Cr3Nb5 (space group P4/mmm) by r2SCAN => volume per atom 15.5 Å^3/atom
GeO4Si (space group Cm), Cm ordering, 50% unlike pairs by PBEsol => volume per atom 18.6 Å^3/atom
CoCrO8P2 (space group P21/m) by r2SCAN+U => volume per atom 10.9 Å^3/atom
CoHS2 (space group P21/m) by r2SCAN+rVV10 => volume per atom 14.4 Å^3/atom
C15Os5Tb12 (space group P-62m) by r2SCAN => volume per atom 15.8 Å^3/atom
FeRuSi2Y (space group I-4m2) by r2SCAN => volume per atom 16.0 Å^3/atom
Ca2InSn (space group Fm-3m) by r2SCAN => volume per atom 28.4 Å^3/atom
Ti2Pd2GaSb (space group Ama2) by r2SCAN => volume per atom 18.6 Å^3/atom
Zr5Ru19P12 (space group P-62m) by r2SCAN => volume per atom 14.2 Å^3/atom
GeLi4N6SnSr3 (space group Cm) by PBEsol => volume per atom 13.5 Å^3/atom
Sn3Ge7C2 (space group Cm) by optB88-vdW => volume per atom 22.0 Å^3/atom
AuCu (space group Pm-3m), +2.4% biaxial strain in the (001) plane by SG4 => volume per atom 14.2 Å^3/atom; vs observed: unstrained AuCu (P4/mmm): volume 14.39 Å³/atom (diffraction)